r²SCAN predicts that AlAs (space group P42/mnm) has an incompressibility of 69 GPa. As measured, AlAs (zincblende, F-43m) has a bulk modulus of 77 GPa.
r²SCAN gives AgLa₃Zn₂ (space group P4/mmm, #123) an incompressibility of 51 GPa.
r²SCAN predicts that Ag₃As₇Sn (space group P2₁/m, #11) has an incompressibility of 60 GPa.
r²SCAN predicts that CuPtRhTa (space group I4̄m2, #119) has an incompressibility of 256 GPa.
r²SCAN predicts that Cu₃FePd₄ (space group P4/mmm, #123) has an incompressibility of 176 GPa.
r²SCAN gives Ba₂F₆OTi (space group Cc, #9) an incompressibility of 62 GPa.
r2SCAN+U predicts that V(PO4)F (space group C2/c) has an incompressibility of 80 GPa.
MACE-MPA-0 (machine-learned potential) gives Au₄BiSb₃Sr₄ (space group P4̄3m, #215) an incompressibility of 47 GPa.
r²SCAN gives P₃RbZn₄ (space group P4/mmm, #123) an incompressibility of 43 GPa.
r2SCAN+rVV10 predicts that F₂Ge (space group Pnma, #62) has an incompressibility of 20 GPa.
r2SCAN+U+rVV10 predicts that Br₈Ga₂V (space group C2/m, #12) has an incompressibility of 12 GPa.
r²SCAN gives Zr3PS4 (space group R-3m) an incompressibility of 32 GPa.
r²SCAN predicts that Ni₃P₂ (space group C2/m, #12) has an incompressibility of 180 GPa.
r²SCAN gives Co₃Cu₈Ni₂ (space group R3̄m, #166) an incompressibility of 181 GPa.
r2SCAN+rVV10 predicts that FLiO₃S (space group C2/m, #12) has an incompressibility of 19 GPa.
r2SCAN+rVV10 predicts that As₄Ba₄Si (space group P4₂/nmc, #137) has an incompressibility of 41 GPa.
r²SCAN gives Ca2Rh4InGe3 (space group P-4m2) an incompressibility of 122 GPa.
r²SCAN gives Ti5Si2As (space group I4/mcm) an incompressibility of 147 GPa.
r²SCAN gives LTT La₂NiO₄ an incompressibility of 136 GPa.
r2SCAN+U predicts that F₃Ni (space group R3̄, #148) has an incompressibility of 57 GPa.
r²SCAN predicts that Ga₄O₈Si (space group C2/m, #12) has an incompressibility of 186 GPa.
r²SCAN predicts that AgBa₂Pt₃Si₄ (space group P4̄m2, #115) has an incompressibility of 100 GPa.
r2SCAN+U gives Sr2VO4 (space group Pna21) an incompressibility of 77 GPa. Experiment gives Sr2VO4 (I4/mmm) a bulk modulus of 135 GPa (powder, Vinet fit).
r2SCAN+D4 gives Br₂Hf₂S (space group P6₃/mmc, #194) an incompressibility of 47 GPa.